[experimental] HoIr (CsCl type, Pm-3m, Z = 1): volume of the conventional unit cell = 39 Å³
[experimental] Zr4Ni2N (eta (filled Ti2Ni type), Fd-3m, 112 atoms per cell): volume of the conventional unit cell = 1800 Å³
[experimental] AlS2NCl4 (Pnma, Z = 4, diffraction): volume of the conventional unit cell = 880 Å³
[experimental] DyBi2IO4 (P4/mmm, Z = 1, diffraction): volume of the conventional unit cell = 146 Å³
[experimental] CaSO4 (P6222, 18 atoms per cell, diffraction): volume of the conventional unit cell = 265 Å³
[experimental] SrF2 (fluorite, Fm-3m, 12 atoms per cell): volume of the conventional unit cell = 193 Å³
[experimental] HoNi4In (MgCu4Sn type, F-43m, Z = 4): volume of the conventional unit cell = 344 Å³
[experimental] AgF (Fm-3m, 8 atoms per cell, diffraction): volume of the conventional unit cell = 119 Å³